Calculated properties

Rh2CoRb3Se6 in C2/m, monoclinic / r2SCAN + spin-orbit coupling / valence spin splitting 0.00 meV / valence spin splitting coefficient α 0.00 eV Å / conduction spin splitting 0.00 meV / conduction spin splitting coefficient α 0.00 eV Å
Cu7Rh in Fm-3m, cubic, neutral Cu_Rh, cell size N_atoms = 32 / r2SCAN+SOC / density of states within about 0.4 eV of the Fermi level 0.377 states/eV per atom
Rh3MnAs4 in Pm, monoclinic / DFT (r2SCAN) / calculated band gap 0.00 eV
α-germanium / LDA (VWN) / density of states within about 0.2 eV of the Fermi level 0.025 states/eV per atom
CsLi2(OH)3 in P21/m / DFT (r2SCAN) / shear modulus 15.6 GPa / Young's modulus 39.3 GPa / Poisson ratio 0.26 / density 3.22 g/cm³ / hydrostatic bulk modulus 25.5 GPa / universal anisotropy index 1.3
Sn3AuNb12 in Pmmm, orthorhombic, 119Sn Mössbauer spectrum / DFT (r2SCAN) / mean isomer shift against CaSnO3 or SnO2 1.41 mm/s
Zn2Au2Ba3As4 in P-3m1, trigonal, Cd_Au, substitution level 1/6 / hybrid DFT (HSE06) / calculated gap between filled and empty levels 0.000 eV
CrB4 (chromium tetraboride) in Immm, orthorhombic, ε_[100] = +1.6%, uniaxial / hybrid DFT (HSE06) / volume 7.3 Å³ per atom; vs experiment: unstrained CrB4 (Immm): volume 7.48 Å³/atom (293 K, diffraction)